First-principles data

Formula; Space group; Case; Functional; V/N [Å3/atom]; expt.
AlNa5O4; Pbca; -; r2SCAN; 13; volume = 13.29 Å³/atom (diffraction)
CaMnO6Si2; R-3; -1% uniaxial strain along [11-20]; r2SCAN+rVV10; 12; unstrained CaMnO6Si2 (C2/c): volume = 11.65 Å³/atom (diffraction)
AsCu4Sb3Sr4; I4mm; -; PBEsol; 24; -
Ag5MgPd6; Cmmm; -; r2SCAN+D3(BJ)-ATM; 16; -
MgZnPt6; Fm-3m; -; PBEsol; 15; -
AlBiGaP; P3m1; -; PBEsol; 25; -
CuPtZn; I4mm; -; PBEsol; 13; -
4H hexagonal Ag; -; -; r2SCAN; 17; volume = 18.04 Å³/atom (diffraction)
Ir8K15O30Sc7; C2/m; -; HSE06; 13; -
SrIBr; Pnma; -; r2SCAN+rVV10; 33; -
Ag2GaInSe4; I-4; -; vdW-DF3-opt2; 27; -
Au3Ca3In; C2/m; -; r2SCAN; 25; -
P2SiTa; Amm2; -; PET-OMAD-S (machine-learned potential); 15; -
LiNa7; P4/mmm; -; r2SCAN; 36; -
GaV; Cmcm; -; r2SCAN+SOC; 14; -
Ba2BiAmO6; C2/m; -; r2SCAN; 17; -
AuLi2Zr; Pmm2; -; WC; 18; -
ClFN2Sr4; R-3m; -; r2SCAN; 21; -
NSZr6; R32; -; r2SCAN; 20; -
Au4Ba2Si3Zn; P-4m2; -; r2SCAN; 21; -
CrNi3S4; P-43m; -; optB88-vdW; 18; -
AlAs3In4N2; R3m; -; r2SCAN+SOC; 22; -
Ca2Ge3Ir; Fmmm; -; r2SCAN; 22; -
hexagonal La2O3; P-3m1; -; PBEsol; 16; La2O3 (Ia-3): volume = 18.62 Å³/atom (diffraction)